DFT (PBE) predicts that YGaN2 [P3m1] (remark: doubtful) has a hole effective mass m_h* harmonically averaged over directions of 1.640 mₑ.
DFT (PBEsol) predicts that LiCu2Ge [Fm-3m] has a volume of 12.3 A^3/atom. In the lab, it shows a volume of 12.78 Å³/atom (diffraction).
G0W0 from r2SCAN gives LiMn2O4 [Imma] (start: r²SCAN) an exchange splitting of the conduction band minimum from G0W0 on top of r2SCAN of 0.26 eV and an energy separation between the spin-up and spin-down valence band maxima in single-shot GW starting from r2SCAN of 0.00 eV.
r2SCAN+rVV10 predicts that La3ThPSe5 [Pmn21] has a magnetization M of 0.00 Bohr magnetons per atom.
MACE-MPA-0 (machine-learned potential) gives RhAgCu2 [P4/mmm] (in the unit cell of NiAgCu2) a minimum optical phonon frequency ω_min at the Γ point (imaginary modes negative) of 131.5 cm⁻¹.
PET-OMat-S+D3(BJ) (machine-learned potential) gives zinc-blende CdTe [F-43m] (-2% uniaxial strain along [111]) a mean κ_lat (T = 300 K) of 4.583 W m⁻¹ K⁻¹, a κ_L (⊥ c, 300 K) of 4.690 W m⁻¹ K⁻¹, a c-axis lattice thermal conductivity at 300 K of 4.368 W m⁻¹ K⁻¹ and an isotropic average of the lattice thermal conductivity tensor at 300 K in the absence of isotopic disorder of 4.671 W m⁻¹ K⁻¹. Experiment gives unstrained CdTe (zincblende, F-43m) a thermal conductivity of 6.28 W/(m K) (approximate) and a thermal conductivity of 0.06 W/(cm K).
DFT (PBE) gives W5Ti3 [R32] (remark: doubtful: it includes the strain energy of another functional's geometry) a heat of formation of 0.08 eV/atom.
r2SCAN+rVV10 gives CuBC4N4 [P-43m] a lowest optical phonon frequency of 76 cm⁻¹, a highest phonon frequency at Γ with the non-analytical term correction of 2317 cm⁻¹ and a total width Δω of the hyperbolic spectral ranges of 0 cm⁻¹.
r2SCAN+rVV10 predicts that BiSF [Pnma] has a ρ_calc of 7.60 g/cm^3, a formation energy ΔE_cp relative to the most competing phases of 71 meV/atom and a cohesive energy per atom of 3.54 eV/atom.
r2SCAN+U, with Eu²⁺ and U = 5 eV gives EuB2O3F2 [Pmn21] a position of the lowest unoccupied 4f level (r2SCAN+U) of 12.6 eV and a r2SCAN+U energy of the highest occupied 4f state of 1.8 eV.
r2SCAN meta-GGA gives InSbS2 [Pc] an optical dielectric constant calculated with r2SCAN of 11.54.
DFT-LDA predicts that PtCu3 [Pm-3m] (+1.2% strain applied along the [001] axis) has a density of electronic states g(E) within roughly 0.2 eV on either side of the Fermi level of 0.457 states/eV per atom, a mean Fermi velocity ⟨v_F⟩ of 5.072 10⁵ m/s and a strain energy per atom of 0.740 meV/atom.